[r2SCAN+U] Ba2La4CuPtO10 (Cmmm): Cu quadrupolar coupling constant CQ (absolute value) = 9.60 MHz, highest nuclear quadrupole resonance frequency of copper = 5.10 MHz
[HSE06] amorphous La0.1818Si0.1818O0.6364, missing La atom, averaged over sites (remark: this method missed its lab check; a learned potential made the glass): vertical CTL (-2 → -3) vs. VBM = 3.93 eV, E_CBM − ε_vert(-2→-3) = 1.91 eV
[r2SCAN+rVV10] Ba2SrAs (R3m): plasma frequency = 0.95 eV, rms band velocity at the Fermi level = 2.24 ×10⁵ m/s, resistivity–mean free path product (ρλ) = 132 ×10⁻¹⁶ Ω m², lowest plasma frequency ωp = 0.79 eV, largest principal plasma frequency = 1.02 eV, resistivity–mean free path product along the best axis = 114 ×10⁻¹⁶ Ω m²
[LDA] beta-beryllia, -1% [110] uniaxial strain: lowest zone-center optical phonon frequency (negative if imaginary) = 178.4 cm⁻¹
[r²SCAN] tungsten dioxide (Fm-3m), at 15 gigapascals: cell volume per atom = 10 Å³ per atom [expt.: WO2 (P21/c) at ambient pressure: volume 11.09 Å³/atom (diffraction)]
[r²SCAN] HfTiMnCo (P4mm): average Hf Bader charge = 1.21 e, average Ti Bader charge = 1.24 e, average Mn Bader charge = -1.17 e, average Co Bader charge = -1.29 e
[r²SCAN] Pd2RhSb (P4/mmm): N(EF) = 0.31 per eV per atom
[GW (G₀W₀@r2SCAN)] In3Al3As4P2 (Cm), at 2 gigapascals: calculated band gap = 1.9 eV
[r2SCAN+rVV10] C5H5NS (P21/c): S quadrupolar coupling constant CQ (absolute value) = 31.3 MHz, highest nuclear quadrupole resonance frequency of sulfur = 17.0 MHz
[HSE06+SOC] Hg2(H4TeO6)(H6TeO6)·2H2O (P-1), free holes: 900 K Seebeck coefficient when doped to 1e+18 carriers per cubic centimeter = 750 μV/K, 900 K Seebeck coefficient when doped to 1e+19 carriers per cubic centimeter = 552 μV/K, 900 K Seebeck coefficient when doped to 1e+20 carriers per cubic centimeter = 353 μV/K, 900 K Seebeck coefficient when doped to 1e+21 carriers per cubic centimeter = 150 μV/K
[r²SCAN] Sc6Rh5Zn (Immm): bare intraband plasma frequency ħω_p = 3.91 eV, unscreened plasma energy (minimum over polarisation directions) = 3.53 eV, lowest volume plasmon energy Ep = 11.70 eV, quasi-static Q_LSPR (−ε1/ε2) at 633 nm = 0.53, αs (opaque sample) = 40 %, luminous transmittance T_lum for a 10 nm thin film = 48 %
[r²SCAN] LaSc2ZrO (P4/mmm): number of 4d electrons per zirconium atom in filled states = 3.0, DOS-weighted average of E − EF over occupied Zr 4d states = -0.77 eV, number of 2p electrons per oxygen atom in filled states = 4.9, DOS-weighted average of E − EF over occupied O 2p states = -5.68 eV